Crystal & Space group & Case & Functional & Result & expt. \\
\hline
Nb$_{5}$Mo & P4/mmm & - & r²SCAN & energy above hull 6 meV/atom; cohesive energy 6.34 eV/atom; states at Fermi level 1.11 per eV per atom; unenhanced Sommerfeld coefficient 15.60 mJ/(mol K²); density 8.84 g/cm³ & - \\
NbTiMoCo & P4mm & - & PBEsol+DMFT & electronic heat capacity coefficient γ 8.548 mJ/(mol K²) & - \\
NiSeS & R-3m & - & PBEsol+DMFT & electronic heat capacity coefficient γ 3.468 mJ/(mol K²) & - \\
PdIrGe & P6$_{3}$mc & - & PBEsol+DMFT & electronic heat capacity coefficient γ 2.568 mJ/(mol K²) & - \\
alpha-Sr3(PO4)2 & R-3m & - & r²SCAN & vibrational entropy (50 K) 22 J/(mol K); vibrational entropy (100 K) 78 J/(mol K); vibrational entropy (200 K) 183 J/(mol K); vibrational entropy (298 K) 266 J/(mol K); vibrational entropy (600 K) 448 J/(mol K); vibrational entropy (1000 K) 601 J/(mol K) & standard entropy 70 cal/(mol K) \\
BaSrSi$_{4}$ & Pnma & - & r²SCAN & vibrational entropy (50 K) 29.4 J/(mol K); vibrational entropy (100 K) 79.2 J/(mol K); vibrational entropy (200 K) 154.2 J/(mol K); vibrational entropy (298 K) 205.8 J/(mol K); vibrational entropy (600 K) 304.8 J/(mol K); vibrational entropy (1000 K) 380.4 J/(mol K) & - \\
Nb$_{4}$AlSn & I422 & - & PBEsol+DMFT & electronic heat capacity coefficient γ 14.718 mJ/(mol K²) & - \\
stannite Cu$_{2}$CdGeSe$_{4}$ & I-42m & - & r²SCAN & isochoric heat capacity (50 K) 76.0 J/(mol K); isochoric heat capacity (100 K) 139.2 J/(mol K); isochoric heat capacity (200 K) 180.0 J/(mol K); isochoric heat capacity (298 K) 190.4 J/(mol K); isochoric heat capacity (600 K) 196.8 J/(mol K); isochoric heat capacity (1000 K) 198.4 J/(mol K) & - \\
Ti3MnC2As2 & P3m1 & - & r²SCAN & energy above hull 93 meV/atom; cohesive energy 5.57 eV/atom; states at Fermi level 0.47 per eV per atom; unenhanced Sommerfeld coefficient 8.88 mJ/(mol K²); density 6.05 g/cm³ & - \\
AlVW$_{2}$O$_{8}$ & P2/c & - & r²SCAN+U & isochoric heat capacity (50 K) 20 J/(mol K); isochoric heat capacity (100 K) 68 J/(mol K); isochoric heat capacity (200 K) 160 J/(mol K); isochoric heat capacity (298 K) 215 J/(mol K); isochoric heat capacity (600 K) 272 J/(mol K); isochoric heat capacity (1000 K) 289 J/(mol K) & - \\
AgTaTeO$_{6}$ & P-31c & - & r²SCAN & vibrational entropy (50 K) 31.5 J/(mol K); vibrational entropy (100 K) 72.9 J/(mol K); vibrational entropy (200 K) 144.9 J/(mol K); vibrational entropy (298 K) 206.1 J/(mol K); vibrational entropy (600 K) 339.3 J/(mol K); vibrational entropy (1000 K) 448.2 J/(mol K) & - \\
ScNiAs & F-43m & - & GGA-PBEsol & lowest optical phonon at the zone centre (negative if imaginary) 216.4 cm⁻¹; mean electronic relative permittivity 17.44; mean linear thermal expansion coefficient at 300 K 9.996 10⁻⁶/K; mean Grüneisen parameter at 300 K 1.624; heat capacity at constant pressure at 300 K 69.75 J/(mol K); entropy at 298.15 K 82.89 J/(mol K) & - \\
CuZn$_{2}$In & P2$_{1}$/m & - & r²SCAN & energy above hull 111 meV/atom; cohesive energy 2.28 eV/atom; states at Fermi level 0.29 per eV per atom; unenhanced Sommerfeld coefficient 2.72 mJ/(mol K²); density 7.86 g/cm³ & - \\
YNbSe4 & C2/c & -2% biaxial strain in the (010) plane & PBEsol+DMFT & electronic heat capacity coefficient γ 0.294 mJ/(mol K²) & - \\
Ba(N$_{3}$)$_{2}$ & P2$_{1}$/m & - & r²SCAN & isochoric heat capacity (50 K) 37.8 J/(mol K); isochoric heat capacity (100 K) 76.3 J/(mol K); isochoric heat capacity (200 K) 105.0 J/(mol K); isochoric heat capacity (298 K) 119.7 J/(mol K); isochoric heat capacity (600 K) 143.5 J/(mol K); isochoric heat capacity (1000 K) 158.2 J/(mol K) & - \\
ZnMnWO$_{6}$ & P4$_{2}$nm & - & r²SCAN+U & vibrational entropy (50 K) 8.1 J/(mol K); vibrational entropy (100 K) 33.3 J/(mol K); vibrational entropy (200 K) 97.2 J/(mol K); vibrational entropy (298 K) 155.7 J/(mol K); vibrational entropy (600 K) 288.0 J/(mol K); vibrational entropy (1000 K) 396.0 J/(mol K) & - \\
hexagonal YPO$_{4}$ & P6$_{2}$22 & - & r²SCAN & vibrational entropy (50 K) 6.0 J/(mol K); vibrational entropy (100 K) 25.8 J/(mol K); vibrational entropy (200 K) 67.8 J/(mol K); vibrational entropy (298 K) 103.8 J/(mol K); vibrational entropy (600 K) 184.8 J/(mol K); vibrational entropy (1000 K) 254.4 J/(mol K) & YPO4 (I41/amd): standard entropy 93.84 J/(mol K) (298.15 K, experimental value quoted from Gavrichev et al. 2010) \\
SrFe(PO$_{4}$)F$_{2}$ & P2$_{1}$/c & - & r²SCAN+U & isochoric heat capacity (50 K) 29.7 J/(mol K); isochoric heat capacity (100 K) 74.7 J/(mol K); isochoric heat capacity (200 K) 133.2 J/(mol K); isochoric heat capacity (298 K) 163.8 J/(mol K); isochoric heat capacity (600 K) 201.6 J/(mol K); isochoric heat capacity (1000 K) 215.1 J/(mol K) & - \\
V2Ni8Ge & C2/m & - & r²SCAN & energy above hull 74 meV/atom; cohesive energy 4.75 eV/atom; states at Fermi level 0.79 per eV per atom; unenhanced Sommerfeld coefficient 20.4 mJ/(mol K²); density 8.76 g/cm³ & - \\
LaYGa & P4/nmm & - & r²SCAN & energy above hull 50 meV/atom; cohesive energy 4.11 eV/atom; states at Fermi level 0.66 per eV per atom; unenhanced Sommerfeld coefficient 4.68 mJ/(mol K²); density 5.56 g/cm³ & - \\
corundum V$_{2}$O$_{3}$ & - & (10-10) biaxial strain, ε = -3% & PBEsol+DMFT & electronic heat capacity coefficient γ 31.690 mJ/(mol K²) & - \\
alpha-Np & - & - & r²SCAN & superconducting gap 0.15 meV; gap spread 48 %; London penetration depth 96 nm; coherence length 130 nm; Sommerfeld coefficient with phonon enhancement 7.6 mJ/(K² mol of formula units); states of both spins at Fermi level 2.15 per eV per atom & Sommerfeld coefficient 12.4 mJ/(mol K²) \\
Ti$_{2}$VSe$_{6}$ & C2/m & - & PBEsol+DMFT & electronic heat capacity coefficient γ 21.465 mJ/(mol K²) & - \\
Ti$_{2}$Al$_{5}$ & C2/m & - & PBEsol+DMFT & electronic heat capacity coefficient γ 13.286 mJ/(mol K²) & - \\